{"compound": "cubic Al1 Li1 Si1", "space_group": "F4̄3m", "method": "PET-OMat-S (machine-learned potential)", "atomic volume [Å³ per atom]": 17.4, "measured": "volume = 17.38 Å³/atom (diffraction)"}